GGA-PBEsol predicts that AlBN2 [P-4m2] has a lowest optical-branch frequency at the BZ center (negative for an imaginary mode) of 230.7 cm⁻¹, a mean κ_lat (T = 300 K) of 130.2 W/mK, a lattice thermal conductivity κ⊥ (normal to c) at 300 K of 150.6 W/mK, a κL along the c axis at 300 K of 89.54 W/mK and an isotropic average of the lattice thermal conductivity tensor at 300 K in the absence of isotopic disorder of 133.7 W/mK.
AM05 gives NaBrF6 [R-3m] a lowest optical-branch frequency at the BZ center (negative for an imaginary mode) of -46.88 cm⁻¹.
GGA-PBEsol gives CuAl3P2Te2 [P-4m2] a lowest optical-branch frequency at the BZ center (negative for an imaginary mode) of 52.67 cm⁻¹.
GGA-PBEsol predicts that half-Heusler YNiSb has a lowest optical-branch frequency at the BZ center (negative for an imaginary mode) of 172.8 cm⁻¹, a mean κ_lat (T = 300 K) of 9.508 W/mK and an isotropic average of the lattice thermal conductivity tensor at 300 K in the absence of isotopic disorder of 9.768 W/mK. As measured, it has a thermal conductivity of 2.3 W/(m K) (300 K, lattice part).
HSE06 hybrid DFT predicts that TiNb2CN2 [P-3m1] has a lowest optical-branch frequency at the BZ center (negative for an imaginary mode) of 154.2 cm⁻¹.
r2SCAN meta-GGA predicts that CdZn2S2Se [C222] (+1.5% biaxial strain in the (001) plane, other dimensions held) has a lowest optical-branch frequency at the BZ center (negative for an imaginary mode) of 32.06 cm⁻¹.
PET-OMat-S (machine-learned potential) predicts that the Co-Au-In compound CoAuIn4 [P4/mmm] has a lowest optical-branch frequency at the BZ center (negative for an imaginary mode) of 65.57 cm⁻¹.
WC gives Pt2Mo-type VNi2 [Immm] a lowest optical-branch frequency at the BZ center (negative for an imaginary mode) of 180.0 cm⁻¹.
GGA-PBEsol gives the Lu-Ru-Ni compound Lu2RuNi3 [R-3m] a lowest optical-branch frequency at the BZ center (negative for an imaginary mode) of 99.99 cm⁻¹.
GGA-PBEsol gives AgGaSeTe [I212121] a lowest optical-branch frequency at the BZ center (negative for an imaginary mode) of 22.84 cm⁻¹, a mean κ_lat (T = 300 K) of 1.225 W/mK and an isotropic average of the lattice thermal conductivity tensor at 300 K in the absence of isotopic disorder of 1.231 W/mK.
r2SCAN meta-GGA gives the sodium gold selenide Na3AuSe2 [R-3c] a lowest optical-branch frequency at the BZ center (negative for an imaginary mode) of 50.60 cm⁻¹, a mean clamped-ion dielectric constant of 4.420, a polarization-averaged long-wavelength refractive index of 2.103 and a birefringence n∥ − n⊥ relative to the optic axis of 0.487.
PET-MAD-S 1.6 (machine-learned potential) gives the rubidium magnesium copper telluride RbMgCuTe2 [I-4m2] a lowest optical-branch frequency at the BZ center (negative for an imaginary mode) of 56.51 cm⁻¹.
r2SCAN+D3(BJ) predicts that the strontium calcium hafnium nitride SrCaHf2N4 [P4mm] (+1.6% (001) biaxial strain) has a lowest optical-branch frequency at the BZ center (negative for an imaginary mode) of -76.52 cm⁻¹, a mean clamped-ion dielectric constant of 6.040 and a polarization-averaged long-wavelength refractive index of 2.458.
MACE-MPA-0 (machine-learned potential) predicts that the Zr-Ru-Sn compound ZrRu2Sn [Fm-3m] (+0.5% (001) biaxial strain) has a lowest optical-branch frequency at the BZ center (negative for an imaginary mode) of 191.9 cm⁻¹.
HSE06 hybrid DFT gives the Nb-Rh compound NbRh5 [Cmmm] a lowest optical-branch frequency at the BZ center (negative for an imaginary mode) of 148.7 cm⁻¹.
optB88-vdW gives AgIn3Sb2Te2 [P-4m2] a lowest optical-branch frequency at the BZ center (negative for an imaginary mode) of 17.54 cm⁻¹.
PET-OMat-S (machine-learned potential) gives the titanium nickel silicide TiNiSi4 [R-3m] (-0.75% uniaxial strain parallel to [11-20]) a lowest optical-branch frequency at the BZ center (negative for an imaginary mode) of 158.7 cm⁻¹.
HSE06 hybrid DFT predicts that SiGe [P3m1] (at 6 GPa) has a lowest optical-branch frequency at the BZ center (negative for an imaginary mode) of 60.09 cm⁻¹.
r2SCAN meta-GGA predicts that wolframite-type ScTaO4 [P2/c] (+1% uniaxial strain parallel to [100]) has a lowest optical-branch frequency at the BZ center (negative for an imaginary mode) of 115.1 cm⁻¹, a mean clamped-ion dielectric constant of 4.663 and a polarization-averaged long-wavelength refractive index of 2.159.
r2SCAN+D3(BJ) predicts that In2Sb2S3Se3 [R3m] has a lowest optical-branch frequency at the BZ center (negative for an imaginary mode) of 18.67 cm⁻¹.
HSE06 hybrid DFT gives the scandium cobalt boride ScCo3B2 [P6/mmm] (+3% uniaxial strain parallel to [11-20]) a lowest optical-branch frequency at the BZ center (negative for an imaginary mode) of 138.8 cm⁻¹.
r2SCAN meta-GGA predicts that ScFe3B2 [P6/mmm] (remark: doubtful) has a lowest optical-branch frequency at the BZ center (negative for an imaginary mode) of 206.7 cm⁻¹.
r2SCAN meta-GGA predicts that SrMoO4 [R-3m] has a lowest optical-branch frequency at the BZ center (negative for an imaginary mode) of -314.8 cm⁻¹, a mean clamped-ion dielectric constant of 9.495 and a polarization-averaged long-wavelength refractive index of 3.081. Experiment gives SrMoO4 (I41/a) a refractive index of 1.91 (at 589 nm).
HSE06 hybrid DFT gives B2 CoAl [Pm-3m] (+3% (111) biaxial strain) a lowest optical-branch frequency at the BZ center (negative for an imaginary mode) of 291.3 cm⁻¹.